First-principles data

Ta2O5 in No. 65 (under 3 GPa) was studied in DD-r2SCANH, where its calculated lowest direct bandgap equals 5.025 eV. Experiment gives Ta2O5 (Amm2) at ambient pressure a band gap of 4.0 eV (powder, diffuse reflectance). ZrW2MoSe3S5 in No. 6 (uniaxial [100] strain of +0.5%) was studied in HSE06+D3(BJ), where its calculated Eg equals 0.00 eV. Within r2SCAN shifted to the HSE06 gap, Na2OsF6 in No. 162 is found to have a RI (long-wavelength limit) of 1.52, a high-frequency dielectric constant of 2.31, a refractive index at 589 nm of 1.54, a birefringence Δn at long wavelengths of 0.014, a birefringence at 589 nm of 0.020 and a direct absorption edge (α = 1 μm⁻¹) of 3.85 eV. Within r2SCAN+rVV10, Sr2SnSe2S2 in No. 11 is found to have a mean Bader basin volume V_Bader of Sr of 19.5 Å3, a mean Bader basin volume V_Bader of Sn of 18.1 Å3, a mean Bader basin volume V_Bader of Se of 38.0 Å3 and a mean Bader basin volume V_Bader of S of 30.6 Å3.